B3S4Se in P1, No. 1 | HSE06+D3 | formation energy: -0.39 eV per atom
NiO3Ti in Imm2, No. 44 | r²SCAN+U | density: 4.85 g/cm³ [expt.: NiO3Ti (R-3): density 5.08 g/cm³]
AgF4H3 in R-3, No. 148 | r²SCAN+D4 | volume: 9.7 Å³ per atom
BaRu2Sb2 in I4/mmm, No. 139, (001) surface plane | r²SCAN+rVV10 | surface energy: 0.78 J/m²
A15 Mo3Si in Pm-3n | DFT-PBE | volume: 14.8 Å³ per atom [expt.: volume 14.58 Å³/atom (diffraction)]
fluorite-type CoSi2 in Fm-3m | DFT-r2SCAN | bulk modulus: 198 GPa [expt.: CoSi2 (Fm-3m): bulk modulus 158 GPa (298 K, 660 A film on Si(100), from fitted C11 and C12, Brillouin scattering)]
C3Cr3Mn4 in P6_3mc, No. 186 | DFT-PBE | density: 7.52 g/cm³ | energy above competing phases: 17 meV/atom | cohesive energy: 5.24 eV/atom | states at Fermi level: 0.91 per eV per atom
Ca2Mg(BO3)2 in R-3m | DFT-r2SCAN | volume: 10.5 Å³ per atom
Br6HfLi2 in C2/m, No. 12 | r²SCAN+rVV10 | mean mass of the heavier carrier: 1.92 mₑ | ratio of the heavier carrier's mean mass to the lighter one's: 1.17
B2MoO6 in Pmn2_1, No. 31 | DFT-r2SCAN | formation energy: -2.29 eV per atom
CuLi4O4Tm in C2/m, No. 12 | DFT-r2SCAN (remark: 4f moments left out) | net magnetic moment: 0.00 μB per atom
GeSiC2 in P-6m2, +0.75% shear strain between [11-20] and [0001] | PBE+D3(BJ) | bulk modulus: 87 GPa